Task: estimate the r2SCAN meta-GGA result for Sc3ZrS4 in #13.
Answer: interband part of Im ε(ω) at a photon energy of 3 eV 1.4 and interband part of Im ε(ω) at a photon energy of 5 eV 4.6

Task: estimate the r2SCAN meta-GGA result for V4GaC3 in #194.
Answer: bulk resistivity times mean free path along the axis where the product is largest 52.3 ×10⁻¹⁶ Ω m²

Q: What does HSE06 hybrid DFT give for an O monovacancy in TlHCO2 in #52?
A: The (0/2+) level relative to the valence band maximum is 2.06 eV, the (0/2+) level's depth below the conduction band minimum is 2.35 eV, the (1-/0) level relative to the valence band maximum is 3.63 eV, the (1-/0) level's depth below the conduction band minimum is 0.78 eV, the (2-/1-) level relative to the valence band maximum is 3.95 eV and the (2-/1-) level's depth below the conduction band minimum is 0.46 eV.

Task: estimate the optB86b-vdW result for CuGaOS in #14.
Answer: theoretical energy band gap 0.0 eV

Task: estimate the r2SCAN meta-GGA result for the (101) surface of TcRu3 in Pmma.
Answer: surface energy σ 3.2 J/m²

Task: estimate the r2SCAN meta-GGA result for Ni7Pd in Fm-3m.
Answer: theoretical energy band gap 0.0 eV

Q: What does r²SCAN+rVV10 give for CuAuGeSe3 in P21/c?
A: The magnetic moment is 0.0 μB per atom.

Q: What does r2SCAN meta-GGA give for SrCa2MgAg4 in #166?
A: The interband part of Im ε(ω) at a photon energy of 0.5 eV is 92, the interband part of Im ε(ω) at a photon energy of 0.75 eV is 57, the interband part of Im ε(ω) at a photon energy of 1 eV is 35, the interband part of Im ε(ω) at a photon energy of 1.25 eV is 22, the interband part of Im ε(ω) at a photon energy of 1.5 eV is 16 and the interband part of Im ε(ω) at a photon energy of 2 eV is 10.

Task: estimate the r²SCAN+rVV10 result for Ba2ZnAs2 in Ibam.
Answer: modulus of the zinc nuclear quadrupole coupling e²Qq/h 0.331 MHz, highest nuclear quadrupole resonance frequency of zinc 0.091 MHz, zz component of the As electric-field-gradient tensor in its principal axis system -8.63 ×10²¹ V/m², EFG asymmetry parameter η at the As site 0.24, modulus of the arsenic nuclear quadrupole coupling e²Qq/h 64.9 MHz and highest nuclear quadrupole resonance frequency of arsenic 32.7 MHz

Q: What does r²SCAN+U give for Sr4NiRuO8 in #65?
A: The formation energy is -2.4 eV atom⁻¹.

Q: What does r²SCAN+rVV10 give for Co2NbMoS6 in #166 (remark: the magnetic order is undecided)?
A: The magnetic moment is 0.0 μB per atom.

Task: estimate the r2SCAN meta-GGA result for CrMn2Ru in #225.
Answer: modulus of rigidity 81.0 GPa, modulus of elasticity 205 GPa, Poisson ratio 0.26, crystal density 7.94 g cm⁻³, B 144 GPa and elastic anisotropy index Aᵁ 0.54

Q: What does r²SCAN+rVV10 with HSE06 band edges give for Ca4As2O(001) [I4/mmm] on a HfO2(11-1) [P21/c] substrate?
A: The ΔE_v (film relative to the substrate) is 3.40 eV and the ΔE_c (film relative to the substrate) is -0.403 eV.

Task: estimate the r2SCAN meta-GGA result for TaFeRu2 in #123.
Answer: density of states at the Fermi level 0.29 per eV per atom

Task: estimate the r2SCAN meta-GGA result for Co2NiGe in #139.
Answer: density of states at the Fermi level 0.74 per eV per atom

Task: estimate the r2SCAN meta-GGA result for BaCu2SnSe4 in Ama2.
Answer: powder SHG coefficient 34.7 pm/V, largest second-harmonic generation d coefficient for all-parallel polarisations 57.0 pm/V and Miller's ratio 0.078 pm/V

Task: estimate the TM result for delta-AuSn in P63/mmc (+3% uniaxial strain along [1-100]).
Answer: volume per atom 22 Å³/atom
Measurements on unstrained AuSn (P63/mmc) find a volume of 22.35 Å³/atom (diffraction).

Q: What does r2SCAN meta-GGA give for LaScNi4Ga2 in #187?
A: The interband part of Im ε(ω) at a photon energy of 3 eV is 11 and the interband part of Im ε(ω) at a photon energy of 5 eV is 7.1.

Task: estimate the r²SCAN+rVV10 result for amorphous Si0.56Al0.44O1.78 (remark: a learned potential made the glass).
Answer: mass per unit volume 2.533 g cm⁻³, modulus of elasticity 86.455 GPa, mean coordination of the cations 4.124, average nearest-neighbor bond length 1.696 Å and formation energy -3.022 eV atom⁻¹

Task: estimate the DFT-LDA result for RbScSe2 in #166.
Answer: θ_D from the mean sound velocity 280.6 K

Task: estimate the DFT-LDA result for CuZrP2 in #129 (at 3 GPa).
Answer: theoretical energy band gap 0.0 eV

Task: estimate the r2SCAN meta-GGA result for Ta3C2As2 in #166.
Answer: volume per atom 14 Å³/atom

Task: estimate the PET-OMat-S (machine-learned potential) result for Sc2CoAs in #38.
Answer: bulk modulus B 102 GPa

Task: estimate the r2SCAN meta-GGA result for HoAuGe in #186.
Answer: fraction of incident sunlight absorbed by an opaque specimen 47 %, T_vis of a 10 nm film 11 %, width of the hyperbolic region 0.00 eV and ⟨ε_2^inter⟩ (800–2500 nm) 14

Q: What does r2SCAN meta-GGA give for Ti4Ru3Cu in #47?
A: The elastic stiffness constant C44 is 39.0 GPa, the elastic stiffness constant C55 is 85.7 GPa and the elastic stiffness constant C66 is 86.2 GPa.

Q: What does r²SCAN+rVV10 give for In2U3Se6 in #12?
A: The N(E_F) including spin-orbit coupling is 0.51 per eV per atom.

Q: What does PBE0-1/3 give for Sb2S2Se in #166 (-2.25% biaxial strain in the (0001) plane)?
A: The theoretical minimum vertical band gap is 1.885 eV.
When Sb2S2Se (alloy, Pnma) is measured, the band gap is 1.42 eV (film, optical transmission).

Q: What does r2SCAN meta-GGA give for YScS2 in #160 (remark: metallic, and in good metals electrons carry most of the heat)?
A: The B/G is 1.58, the longitudinal wave speed c_L is 6.62 km/s, the speed of sound (transverse waves) is 3.88 km/s, the mean sound speed is 4.30 km/s, the T_D is 474 K and the minimal lattice thermal conductivity (k_min) is 1.1 W/m-K.

Task: estimate the SevenNet-0 (machine-learned potential) result for ZrSe in #194.
Answer: volume per atom 21 Å³/atom

Task: estimate the r²SCAN+rVV10 result for C14H13ClCuN2O6 in #2.
Answer: magnetic moment 0.0 μB per atom

Q: What does r2SCAN meta-GGA give for layered perovskite Sr2Nb2O7 in #36?
A: The crystal density is 5.15 g cm⁻³, the formation energy ΔE_cp relative to the most competing phases is -9 meV/atom and the cohesion energy is 6.50 eV atom⁻¹.
Experimentally, it has a density of 5.1 g/cm³ (X-ray density).

Q: What does r2SCAN meta-GGA give for Hf2N in #58?
A: The Bader volume averaged over Hf sites is 17.1 Å³ and the Bader volume averaged over N sites is 11.7 Å³.